{"formula": "NaLuSi2O4(OH)4", "sg": "I-4", "xc": "r2SCAN+rVV10", "calculated Eg (direct) [eV]": 6.31}
{"formula": "TlLaCdSe3", "sg": "Cmcm", "xc": "DFT-r2SCAN", "calculated Eg (direct) [eV]": 2.18}
{"formula": "TlHg2SbTe4", "sg": "P-3m1", "xc": "r2SCAN+rVV10", "calculated Eg (direct) [eV]": 0.85}
{"formula": "Y2TiGeO7", "sg": "Cm", "xc": "DFT-r2SCAN", "calculated Eg (direct) [eV]": 5.04}
{"formula": "LiCaSb", "sg": "Pnma", "xc": "DFT-HSE06", "calculated Eg (direct) [eV]": 1.16}
{"formula": "CsLuO2", "sg": "Pna2_1", "xc": "DFT-HSE06", "calculated Eg (direct) [eV]": 4.62}
{"formula": "B1 rubidium hydride", "measured": "optical gap = 4.91 eV (at an unstated temperature, by optical transmission)", "xc": "DFT-HSE06", "calculated Eg (direct) [eV]": 3.90}
{"formula": "CuMn2F6", "sg": "P1", "xc": "r2SCAN+U", "calculated Eg (direct) [eV]": 0.95}
{"formula": "Pb2GeS4", "sg": "P2_1/c", "measured": "band gap = 2.29 eV (α, monoclinic)", "xc": "r2SCAN+rVV10", "calculated Eg (direct) [eV]": 1.93}
{"formula": "Rb2MgTe4", "sg": "I-42d", "xc": "DFT-HSE06", "calculated Eg (direct) [eV]": 1.49}
{"formula": "NbWO5(OH)", "sg": "P1", "xc": "DFT-HSE06", "calculated Eg (direct) [eV]": 3.44, "bandgap calculated with spin–orbit coupling (SOC) [eV]": 3.39}
{"formula": "KYS2", "sg": "R-3m", "xc": "DFT-HSE06", "calculated Eg (direct) [eV]": 4.07}
{"formula": "ZnMoN2", "sg": "P6_3/mmc", "xc": "DFT-HSE06", "calculated Eg (direct) [eV]": 2.26, "mass per unit volume [g/cc]": 8.05, "signed distance to the hull of all other phases (positive above) [meV per atom]": 13}
{"formula": "LiAlPoTe", "sg": "I2_12_12_1", "xc": "HSEsol", "calculated Eg (direct) [eV]": 2.59, "mass per unit volume [g/cc]": 5.03, "signed distance to the hull of all other phases (positive above) [meV per atom]": 1}
{"formula": "Cs2CeF6", "sg": "P-3m1", "xc": "DFT-HSE06", "calculated Eg (direct) [eV]": 5.48}
{"formula": "Cs2B4O7", "sg": "Fdd2", "xc": "DFT-HSE06", "calculated Eg (direct) [eV]": 5.82}
{"formula": "PbGe2O6", "sg": "P-31m", "xc": "r2SCANh", "calculated Eg (direct) [eV]": 1.72, "bandgap calculated with spin–orbit coupling (SOC) [eV]": 1.64, "mass per unit volume [g/cc]": 7.78, "signed distance to the hull of all other phases (positive above) [meV per atom]": 6}
{"formula": "SrInPO4", "sg": "Pnma", "xc": "DFT-HSE06", "calculated Eg (direct) [eV]": 4.09}
{"formula": "Sr2La2MoO8", "sg": "C2/m", "xc": "DFT-HSE06", "calculated Eg (direct) [eV]": 3.96}
{"formula": "Ag2BeSiO4", "sg": "C222", "xc": "DFT-r2SCAN", "calculated Eg (direct) [eV]": 2.12}
{"formula": "lithium carbonate (Li2CO3)", "sg": "Cc", "measured": "Li2CO3 (C2/c): optical gap = 7.5 eV (roughly, between 7.1 and 7.6 eV by the onset's assumed shape, at 295 K, by reflection electron energy loss spectroscopy), density = 2.11 g/cm³ (273 K)", "xc": "r2SCAN0", "calculated Eg (direct) [eV]": 8.75, "mass per unit volume [g/cc]": 2.31, "signed distance to the hull of all other phases (positive above) [meV per atom]": 66}
{"formula": "Cs12Ag2S5", "sg": "Imm2", "xc": "DFT-PBE", "calculated Eg (direct) [eV]": 1.92}
{"formula": "Gd2YAl3WO12", "sg": "P1", "xc": "r2SCAN+U", "calculated Eg (direct) [eV]": 2.96}
{"formula": "Co2Pa2O7", "sg": "Fd-3m", "xc": "r2SCAN+U", "calculated Eg (direct) [eV]": 2.44}